Simulation summary

Sr2Au2Bi [Immm] | r²SCAN+rVV10 | calculated band gap with SOC: 0.00 eV
PdTe2 [C2/m] | HSE06 hybrid DFT | calculated band gap with SOC: 0.00 eV; vs experiment: PdTe2 (P-3m1): band gap = 0 eV (a metal, no gap)
UAm2N4 [Pbam] | r2SCAN meta-GGA | calculated band gap with SOC: 0.00 eV
Mg8Pt2Ag [C2/m] | r2SCAN meta-GGA | calculated band gap with SOC: 0.00 eV
Sc3PtC4 [Immm] | r2SCAN meta-GGA | calculated band gap with SOC: 0.00 eV